Simulation summary

Compound & Space group & Case & Method & Remark & Result & observed \\
\hline
Ca$_{6}$AsP$_{2}$I$_{3}$ & C2/m, #12 & - & r²SCAN+rVV10 & - & energy above hull 0.0 meV/atom; cohesive energy 3.97 eV/atom; density 3.54 g/cm³; formation energy with spin-orbit coupling -1.641 eV/atom & - \\
gamma-indium(II) selenide & - & [1$\bar{1}$00]–[0001] shear strain: +3% & PET-OMAD-S+D3(BJ) (machine-learned potential) & - & lowest optical phonon at the zone centre (negative if imaginary) 42.87 cm⁻¹ & - \\
CdCl2-type NiI2 & R-3m & - & PBEsol+U & on the crystal relaxed again in that, with a U of 6.2 eV on Ni & static dielectric constant 7.8 & static permittivity 6.2 (along c, infrared reflectivity) \\
Ni$_{2}$LaSrSb$_{2}$ & P$\bar{3}$m1, #164 & - & r2SCAN meta-GGA & - & lowest optical phonon at the zone centre (negative if imaginary) 68.13 cm⁻¹ & - \\
NiAs-type BaO & P63/mmc & -1.6% biaxial strain in the (11-20) plane & DFT (PBEsol) & - & median energy of the optical transitions 7.383 eV; energy relative to the unstrained cell 4.460 meV/atom; mean in-plane stress, positive in tension -2.103 GPa & - \\
Au$_{3}$Sr$_{2}$Si & R$\bar{3}$m, #166 & - & HISS & without LO-TO splitting & highest zone-center phonon frequency 200 cm⁻¹ & - \\
36H-carborundum & - & - & r2SCAN meta-GGA & - & volume 10.3 Å³ per atom & volume 10.33 Å³/atom (diffraction) \\
Al$_{12}$Ga$_{9}$In$_{3}$Ge$_{2}$As$_{22}$ & P1, #1 & closely spaced impurity pair & HSE06 hybrid DFT & - & calculated gap between filled and empty levels 0.839 eV & - \\
SrBa$_{3}$F$_{8}$ & I4/mmm, #139 & - & r2SCAN meta-GGA & - & electronic permittivity 2.25; ionic permittivity 5.28; refractive index 1.50; birefringence 0.000; reflectance below the gap 0.040; electronic polarisability 15.9 Å³ per formula unit & - \\
C$_{4}$H$_{16}$Cl$_{2}$CuN$_{4}$O$_{8}$ & P$\bar{1}$, #2 & - & r²SCAN+rVV10 & - & bulk modulus 18 GPa & - \\
Ca2Ni4SnAs3 & P-4m2 & - & r2SCAN meta-GGA & - & volume 16.9 Å³ per atom & - \\
MgInF5 & C2/c & - & r2SCAN meta-GGA & - & band gap's slope at 300 K (by vibrations at a fixed lattice) -1.99 meV/K; band gap's zero point shift (by vibrations at a fixed lattice) -838 meV; band gap's shift at 300 K (by vibrations at a fixed lattice) -1193 meV & - \\
AlZn$_{2}$V$_{5}$ & I4/mmm, #139 & - & DFT (PBEsol) & doubtful: the cell is unstable against strain in DFT & elastic constant C11 176.3 GPa; elastic constant C12 205.9 GPa; elastic constant C13 112.9 GPa; elastic constant C33 279.3 GPa; elastic constant C44 97.16 GPa & - \\
TeO$_{3}$(0001) [R$\bar{3}$c] covered by Au(111) [Fm$\bar{3}$m] & - & - & r²SCAN+rVV10 & - & shortest distance across 2.22 Å; interface dipole -3.01 eV & - \\
InTi$_{2}$N MAX phase & - & absolute temperature 600 K & r2SCAN meta-GGA & - & cubic forces at classical thermal displacements percent of harmonic 20; four phonon percent of heat carrying phonons scattering 11; tunnelling percent of conductivity 1 & - \\
RuBiTe & P2$_{1}$/c, #14 & p-type carriers & HSE06 + SOC & - & Seebeck coefficient at 600 K (doping 1e+18 per cm³) 609 μV/K; Seebeck coefficient at 600 K (doping 1e+19 per cm³) 418 μV/K; Seebeck coefficient at 600 K (doping 1e+20 per cm³) 232 μV/K; Seebeck coefficient at 600 K (doping 1e+21 per cm³) 95 μV/K & - \\
AgO₄Se & #2 & lattice parameters set to AgSO₄ values & OFR2 & - & density of states within about 0.4 eV of the Fermi level 0.348 states/eV per atom & - \\
BaO(100) [Fm$\bar{3}$m] covered by WC(10$\bar{1}$0) [P$\bar{6}$m2] & - & - & r²SCAN+rVV10 & this method failed a lab check: work of separation & work of separation 0.71 J/m² & - \\
RhTa$_{5}$ & P4/mmm, #123 & (001) biaxial strain, ε = +1% & HSE06 hybrid DFT & - & density of states within about 0.2 eV of the Fermi level 0.639 states/eV per atom; energy relative to the unstrained cell 3.238 meV/atom; mean in-plane stress, positive in tension 3.157 GPa & - \\
BiIn$_{2}$Au$_{2}$Sb & R3m, #160 & - & DFT (PBEsol) & - & elastic constant C33 93.18 GPa; elastic constant C44 14.51 GPa; Poisson's ratio (Hill average) 0.419; longitudinal speed of sound in a polycrystal 2.943 km/s; transverse speed of sound in a polycrystal 1.096 km/s; elastic Debye temperature 126.2 K & - \\
CuIr$_{3}$Y$_{2}$Ge$_{4}$ & P$\bar{4}$m2, #115 & - & r2SCAN meta-GGA & - & resistivity times mean free path along worst axis 52.3 ×10⁻¹⁶ Ω m² & - \\
ThCs$_{2}$I$_{6}$ & Fm$\bar{3}$m, #225 & - & r²SCAN+rVV10 & - & mean electron effective mass 3.60 electron masses & - \\
WTiCaO$_{6}$ & P$\bar{3}$1c, #163 & p-type carriers & r²SCAN + SOC & - & Seebeck coefficient at 900 K (doping 1e+18 per cm³) 859 μV/K; Seebeck coefficient at 900 K (doping 1e+19 per cm³) 661 μV/K; Seebeck coefficient at 900 K (doping 1e+20 per cm³) 463 μV/K; Seebeck coefficient at 900 K (doping 1e+21 per cm³) 266 μV/K & - \\
pseudobrookite-type dialuminium titanium pentaoxide & - & ε_[010] = +1.2%, uniaxial & DFT (PBEsol) & - & static dielectric constant 14.8 & - \\
Ga$_{6}$Fe$_{6}$Zr & Immm, #71 & - & r2SCAN meta-GGA & - & shear modulus 77 GPa; Young's modulus 195 GPa & - \\
Pt$_{6}$VMg & P4/mmm, #123 & - & r2SCAN meta-GGA & - & log moment slope with log volume 2.60; hydrostatic bulk modulus 230 GPa & - \\
Pd$_{2}$Mg$_{9}$La & I4$_{1}$/amd, #141 & - & r2SCAN meta-GGA & - & states at the Fermi level 0.62 per eV per atom & - \\
Li8Zn & I4/mmm & - & SCAN & doubtful: it includes the strain energy of another functional's geometry & formation energy -0.05 eV per atom & - \\
RbZnCrF6 & P312 & - & r2SCAN meta-GGA & - & largest spin moment on one atom 2.856 μB & - \\
Pt$_{3}$Te$_{4}$ & P$\bar{3}$m1, #164 & - & r²SCAN+D4 & - & shear modulus 26 GPa; Young's modulus 70 GPa & - \\
Zr$_{4}$N & Cmce, #64 & - & r2SCAN meta-GGA & - & mean interband ε2 from 800 to 2500 nm 38 & - \\
half-Heusler NiYSb (100) & - & YSb termination above Ni, from the bulk band edges & HSE06 hybrid DFT & - & surface electron affinity 2.97 eV & - \\